First-principles data

1. chalcopyrite BeSnAs2 [I-42d], Sb on Sn's site, in the growth that favours it most: r2SCAN with HSE06 band edges formation energy with Fermi level at valence band top (charge +1) 0.17 eV, formation energy with Fermi level at valence band top (charge 0) 1.07 eV, formation energy with Fermi level at valence band top (charge -1) 2.23 eV
2. Ni0.25Mg0.75Ta2O6 [P4_2/mnm], chemically disordered alloy: r2SCAN+U formation energy -3.1 eV/atom
3. monoclinic MgV6O15 [Cm]: r²SCAN volume 12 Å³/atom
4. β-Al0.5Ga1.5O3/β-Al0.5In0.25Ga1.25O3 on β-Ga2O3(010): a dielectric-dependent hybrid + spin-orbit coupling (remark: this method failed a lab check: barrier for holes) hole barrier from the first layer into the second -0.0342 eV
5. HfTaNb2C4 [P2/m]: r²SCAN electrons per atom (filled shells, Hf 5d) 2.9, electrons per atom (filled shells, Ta 5d) 3.6, electrons per atom (filled shells, Nb 4d) 3.9, electrons per atom (filled shells, C 2p) 3.3, band centre from the Fermi level (filled shells, C 2p) -4.35 eV
6. rhombohedral LaAu3F12 [R-3c]: HSE theoretical least direct gap 4.52 eV, theoretical band gap with spin-orbit coupling 4.40 eV, theoretical least direct gap with spin-orbit coupling 4.40 eV
7. hexagonal uranium(V,VI) oxide, spin-restricted: r2SCAN+U theoretical band gap 0.0 eV; vs lab value: U3O8 (Amm2): band gap 1.89 eV (film, UV-vis spectroscopy)
8. glassy Ge44Sb17Se39: r2SCAN+rVV10 (remark: a learned potential made the glass; this method failed its lab check; its conductivities tend to be low) Allen-Feldman thermal conductivity at 300 K 0.196 W/(m K), thermal diffusivity at 300 K 0.136 mm²/s
9. monoclinic KCu2(SO4)2(OH)2 [C2/m]: HSE theoretical least direct gap 2.21 eV
10. monoclinic AgTiF5 [C2/c]: r²SCAN highest phonon frequency 746 cm-1, highest longitudinal phonon frequency at gamma 746 cm-1, mean phonon frequency 258 cm-1, Debye temperature of the mean phonon frequency 496 K, widest phonon gap 0 cm-1, zero point energy 48.0 meV/atom
11. TlCu2MnCl8 [P-1]: r2SCAN+U+rVV10 net magnetic moment 0.0 μB/atom
12. CaAl2Si2 [P-3m1], holes: r2SCAN + spin-orbit coupling (remark: The undoped crystal's own electrons and holes change the coefficient by 10 μV/K or more up to 10²⁰ per cm³ at 300 K, up to 10²⁰ at 600 K and up to 10²¹ at 900 K, and the second set's often at heavier doping and lower temperature too. Those values, of which some even have their sign reversed, hang on the overlap, and on giving electrons and holes the same relaxation time. r2SCAN can close a real gap. HSE06 gives these bands no gap) highest power factor over relaxation time (300 K) 5.2 ×10¹⁰ W/(m K² s), highest power factor over relaxation time (600 K) 14 ×10¹⁰ W/(m K² s), highest power factor over relaxation time (900 K) 20 ×10¹⁰ W/(m K² s)
13. tetragonal bismuth cuprate (Bi2CuO4) [I4cm]: r2SCAN shifted to the HSE06 gap onset of direct absorption at 1 per μm 3.35 eV, theoretical onset above band gap 0.08 eV, onset of direct absorption at 10 per μm 3.35 eV, direct absorption at 589 nm 0.00 per μm, efficiency of an ideal solar cell 0.5 μm thick by direct absorption 1.9 %
14. Li7Ge2 [Cmmm]: r²SCAN bulk modulus 33 GPa
15. beta-RbMnCl3·2H2O: r2SCAN+U nearest neighbours (O–H) 0.97 Å, nearest neighbours (H–Cl) 2.17 Å, nearest neighbours (Mn–O) 2.18 Å, nearest neighbours (Rb–Cl) 3.28 Å
16. orthorhombic ScZrFe10 [Pmmm]: r²SCAN magnetisation 1.60 T, spin polarisation at Fermi level -38 %